Simulation summary

- Sr3TeS2 (space group P-3m1): DFT-r2SCAN average volume per atom 31 A^3/atom
- LiIr(SO4)2 (space group C2/m): DFT-r2SCAN static dielectric constant 8
- NbMo2 (space group P-3m1): DFT-r2SCAN (remark: without LO-TO splitting) highest phonon wavenumber at q = 0 (without LO–TO splitting) 236 cm⁻¹
- YSc3InN5 (space group Cmcm): DFT-PBEsol calculated E_gap 0.3 eV
- CsPbBiS3 (space group P3m1): r2SCAN with spin-orbit coupling r²SCAN spin-splitting energy ΔE at the VBM 6 meV, conduction-band-edge spin splitting calculated with r²SCAN 0.000 meV, CBM Rashba splitting parameter calculated with r²SCAN 0.02 eV Å, valley splitting at the valence band maximum (r2SCAN) 6 meV
- Cu2SiP2 (space group I-42d): HSEsol ΔE_f -0.2 eV atom⁻¹
- Bi5Sb3 (space group R3m): DFT-r2SCAN average volume per atom 35 A^3/atom
- RbTl3InF7 (space group P1): DFT-r2SCAN ion-clamped dielectric constant (r²SCAN) 2.77
- graphite (carbon) (space group P63/mmc), under +3% shear between [1-100] and [11-20]: DFT (LDA) energy relative to the unstrained structure 9.870 meV/atom, shear stress component 12.78 GPa
- Cs9Cr2P4H5 (space group I4/mmm): r2SCAN+rVV10 ΔE_f -0.4 eV atom⁻¹
- matlockite-type calcium hydride chloride: r2SCAN+rVV10 density ρ 2.59 g/cc, atomisation energy per atom 3.76 eV atom⁻¹ [experimental value: density 2.45 g/cm³ (PbClF type, 298 K)]
- Al3CrO6 (space group R3), pH: 7: a Pourbaix diagram (r2SCAN+U, with tabulated energies of ions and oxides) Pourbaix decomposition energy at pH 7 and 1.23 V 0.11 eV atom⁻¹, proportion of atoms other than O and H forming aqueous or gaseous species at 1.23 V and pH 7 25 %
- AsI3 (space group P-31m), sheet, 4 layers: PBE+D3(BJ) cleavage energy E_cl 0.2 J m-2
- cubic perovskite CsCdF3 (space group Pm-3m), gap: own, wavelength: 589, thickness: 500: r2SCAN with independent particles and r2SCAN's gap, at 589 nm sub-direct-gap refractive index n(589 nm) 1.63, birefringence at 589 nm (if below the direct band gap) 0.000
- CaMg2Cu2 (space group P4/mmm): DFT-r2SCAN density ρ 3.50 g/cc, signed distance to the hull of all other phases (positive above) 74 meV/atom, atomisation energy per atom 2.71 eV atom⁻¹, electronic density of states at the Fermi level N(E_F) 0.47 per eV per atom
- Co2AlSi3 (space group P-4m2): DFT-PBEsol electrical resistivity due to phonon scattering at 300 K along the least resistive direction 16.20 uOhm cm, ratio of the largest to the smallest principal resistivity 1.48, ρ_ph(77 K) from Ziman's resistivity formula 2.16 uOhm cm, phonon-limited TCR at 300 K 0.39 % per K, Drude scattering time τ at 300 K 8.1 fs, PBEsol plasma energy 5.75 eV
- trithallium lead pentabromide (Tl3PbBr5) (space group P212121): r2SCAN+rVV10 average volume per atom 32 A^3/atom [experimental value: volume 33.08 Å³/atom (diffraction)]
- TiWRuCu (space group P4mm): r2SCAN+SOC ΔE_f -0.1 eV atom⁻¹
- TiSn2Se6 (space group P-3m1), arsenic incorporated on the selenium sublattice (AsSe) (site 3 of 3), 1 out of 24: LDA+U (remark: doubtful: the moment doesn't fit the electron count, so bands are partly filled on this k-mesh) total spin magnetic moment of the cell 0.782 μ_B, largest on-site spin moment 0.142 μ_B
- ThTe (space group P-6m2): r2SCAN+rVV10 middle principal plasma frequency normalised by the highest 1
- strontium bromide iodide (SrIBr) (space group P-62m): r2SCAN+rVV10 ΔE_f -2.2 eV atom⁻¹
- CoCuAl2 (space group Fm-3m), same cell size and shape as RhCuAl2: DFT-r2SCAN average DOS within approximately ±0.2 eV of the Fermi level 0.546 states/eV per atom, average Fermi velocity 4.482 10⁵ m/s, spin polarization near the Fermi level -58.20 %, largest on-site spin moment 0.968 μ_B
- chalcopyrite copper gallium sulfide (space group I-42d): r2SCAN+rVV10 ΔE_f -0.7 eV atom⁻¹
- NiAs-type zirconium monotelluride: DFT-PBEsol electrical resistivity at 300 K 30 uOhm cm